DFT results

| Crystal | Symmetry | observed | Functional | Remark | Result |
|---|---|---|---|---|---|
| PbBiPuO$_{6}$ | P$\bar{3}$1c, trigonal | - | r²SCAN | - | energy above the convex hull 92 meV atom⁻¹; cohesive energy 4.62 eV atom⁻¹; crystal density 8.49 g/cc; formation energy per atom including spin-orbit coupling -1.766 eV atom⁻¹ |
| Na$_{3}$Sc$_{2}$PuS$_{6}$ | C2/m, monoclinic | - | r²SCAN | - | energy above the convex hull 13 meV atom⁻¹; cohesive energy 4.67 eV atom⁻¹; crystal density 3.85 g/cc; formation energy per atom including spin-orbit coupling -1.973 eV atom⁻¹ |
| ZnMn$_{2}$F$_{6}$ | P4$_{2}$/mnm, tetragonal | - | r2SCAN+U | - | energy above the convex hull 3 meV atom⁻¹; crystal density 4.23 g/cc |
| CeGdH$_{2}$Cl$_{4}$ | P$\bar{6}$m2, hexagonal | - | r2SCAN+rVV10 | - | energy above the convex hull 14 meV atom⁻¹; cohesive energy 4.39 eV atom⁻¹; crystal density 4.36 g/cc |
| Cs$_{2}$MnZr$_{3}$O$_{8}$ | R3m, rhombohedral | - | r2SCAN+U | - | energy above the convex hull 42 meV atom⁻¹; crystal density 4.57 g/cc |
| C$_{6}$H$_{8}$Cl$_{2}$N$_{2}$Pt | P2/c, monoclinic | - | r2SCAN+rVV10 | - | energy above the convex hull 213 meV atom⁻¹; cohesive energy 4.62 eV atom⁻¹; crystal density 2.92 g/cc; formation energy per atom including spin-orbit coupling -0.230 eV atom⁻¹ |
| Na$_{3}$LiMn$_{2}$O$_{6}$ | C2/m, monoclinic | - | r2SCAN+U | - | energy above the convex hull 0.0 meV atom⁻¹; crystal density 4.01 g/cc |
| Cs$_{2}$LaCuCl$_{6}$ | Fm$\bar{3}$m, cubic | - | r2SCAN+rVV10 | - | energy above the convex hull 52 meV atom⁻¹; cohesive energy 3.97 eV atom⁻¹; crystal density 3.85 g/cc |
| PbTcBr$_{6}$ | C2/m, monoclinic | - | r2SCAN+rVV10 | - | energy above the convex hull 51 meV atom⁻¹; cohesive energy 3.03 eV atom⁻¹; crystal density 4.68 g/cc; formation energy per atom including spin-orbit coupling -0.661 eV atom⁻¹ |
| monoclinic manganese metavanadate | - | - | r2SCAN+U | - | energy above the convex hull 0.0 meV atom⁻¹; crystal density 4.13 g/cc |
| Li$_{2}$NpF$_{8}$ | I4/mmm, tetragonal | - | r²SCAN | - | energy above the convex hull 144 meV atom⁻¹; cohesive energy 4.43 eV atom⁻¹; crystal density 5.00 g/cc; formation energy per atom including spin-orbit coupling -3.123 eV atom⁻¹ |
| C$_{9}$H$_{6}$N$_{6}$ | P$\bar{1}$, triclinic | - | r2SCAN+rVV10 | - | energy above the convex hull 249 meV atom⁻¹; cohesive energy 5.26 eV atom⁻¹; crystal density 1.63 g/cc |
| Sr$_{3}$BiO$_{3}$Cl$_{3}$ | Pnma, orthorhombic | - | r²SCAN | - | energy above the convex hull 0.0 meV atom⁻¹; cohesive energy 4.64 eV atom⁻¹; crystal density 4.64 g/cc; formation energy per atom including spin-orbit coupling -2.592 eV atom⁻¹ |
| C17H19ClN2O | P-1 | - | r2SCAN+rVV10 | - | energy above the convex hull 214 meV atom⁻¹; cohesive energy 4.82 eV atom⁻¹; crystal density 1.38 g/cc |
| KAcTe$_{2}$ | P6$_{3}$/mmc, hexagonal | - | r2SCAN+rVV10 | - | energy above the convex hull 14 meV atom⁻¹; cohesive energy 4.19 eV atom⁻¹; crystal density 5.27 g/cc; formation energy per atom including spin-orbit coupling -1.740 eV atom⁻¹ |
| K$_{3}$PaPu$_{3}$Se$_{8}$ | R$\bar{3}$m, rhombohedral | - | r2SCAN+rVV10 | - | energy above the convex hull 11 meV atom⁻¹; cohesive energy 4.62 eV atom⁻¹; crystal density 5.95 g/cc; formation energy per atom including spin-orbit coupling -1.775 eV atom⁻¹ |
| K6I3Br2Cl | C2/m | - | r2SCAN+rVV10 | - | energy above the convex hull 11 meV atom⁻¹; cohesive energy 3.06 eV atom⁻¹; crystal density 2.96 g/cc; formation energy per atom including spin-orbit coupling -1.869 eV atom⁻¹ |
| C$_{11}$H$_{15}$N$_{3}$O$_{2}$ | C2/c, monoclinic | - | r2SCAN+rVV10 | - | energy above the convex hull 205 meV atom⁻¹; cohesive energy 4.68 eV atom⁻¹; crystal density 1.41 g/cc |
| HoWO$_{4}$Br | P$\bar{1}$, triclinic | - | r²SCAN | 4f levels left out | energy above the convex hull 0.0 meV atom⁻¹; crystal density 6.61 g/cc; formation energy per atom including spin-orbit coupling -2.741 eV atom⁻¹ |
| BaNdSn$_{2}$S$_{6}$ | Pmc2$_{1}$, orthorhombic | density = 5.036 g/cm³ (orthorhombic, single crystal, calculated from X-ray cell) | r²SCAN | 4f levels left out | energy above the convex hull 0.0 meV atom⁻¹; crystal density 4.83 g/cc; formation energy per atom including spin-orbit coupling -1.392 eV atom⁻¹ |
| WTeO6 | Fm-3m | - | r²SCAN | - | energy above the convex hull 58 meV atom⁻¹; cohesive energy 4.97 eV atom⁻¹; crystal density 6.29 g/cc; formation energy per atom including spin-orbit coupling -1.547 eV atom⁻¹ |
| NASICON lithium titanium phosphate | - | - | r²SCAN | - | energy above the convex hull 0.0 meV atom⁻¹; cohesive energy 5.84 eV atom⁻¹; crystal density 2.94 g/cc |
| ordered PbI$_{0.75}$Br$_{1.25}$ | P3m1, trigonal | - | r2SCAN+rVV10 | - | energy above the convex hull 28 meV atom⁻¹; cohesive energy 2.92 eV atom⁻¹; crystal density 5.90 g/cc; formation energy per atom including spin-orbit coupling -0.816 eV atom⁻¹ |
| PbBeF4 | Pnma | - | r2SCAN+rVV10 | - | energy above the convex hull 58 meV atom⁻¹; cohesive energy 4.79 eV atom⁻¹; crystal density 5.95 g/cc; formation energy per atom including spin-orbit coupling -2.974 eV atom⁻¹ |
| FeTh$_{2}$Se$_{5}$ | C2/c, monoclinic | - | r²SCAN | - | energy above the convex hull 28 meV atom⁻¹; cohesive energy 5.25 eV atom⁻¹; crystal density 7.70 g/cc; formation energy per atom including spin-orbit coupling -1.600 eV atom⁻¹ |
| alphaII-vanadyl phosphate | - | - | r2SCAN+rVV10 | - | energy above the convex hull 0.0 meV atom⁻¹; cohesive energy 5.72 eV atom⁻¹; crystal density 3.51 g/cc |
| Ca$_{6}$Si$_{2}$O | Fm$\bar{3}$m, cubic | - | r²SCAN | - | energy above the convex hull 89 meV atom⁻¹; cohesive energy 3.74 eV atom⁻¹; crystal density 2.39 g/cc |
| LaCoSeO$_{6}$ | P312, trigonal | - | r2SCAN+U | - | energy above the convex hull 38 meV atom⁻¹; crystal density 5.70 g/cc |
| Ba$_{2}$Sc$_{2}$O$_{5}$ | Pnma, orthorhombic | - | r²SCAN | - | energy above the convex hull 33 meV atom⁻¹; cohesive energy 6.33 eV atom⁻¹; crystal density 5.03 g/cc |
| uranyl tellurite | Pbcm, orthorhombic | density = 6.916 g/cm³ (schmitterite, X-ray density from cell), formation enthalpy = -1605 kJ/mol (298.15 K, National Bureau of Standards evaluation of thermochemical measurements) | r2SCAN+rVV10 | - | energy above the convex hull 0.0 meV atom⁻¹; cohesive energy 5.64 eV atom⁻¹; crystal density 7.61 g/cc; formation energy per atom including spin-orbit coupling -2.398 eV atom⁻¹ |
| Ca$_{4}$Bi$_{2}$Te | I$\bar{4}$2d, tetragonal | - | r2SCAN+rVV10 | - | energy above the convex hull 0.0 meV atom⁻¹; cohesive energy 3.67 eV atom⁻¹; crystal density 5.38 g/cc; formation energy per atom including spin-orbit coupling -1.299 eV atom⁻¹ |
| NaFe2Cl8 | C2/m | - | r2SCAN+U+rVV10 | - | energy above the convex hull 111 meV atom⁻¹; crystal density 2.22 g/cc |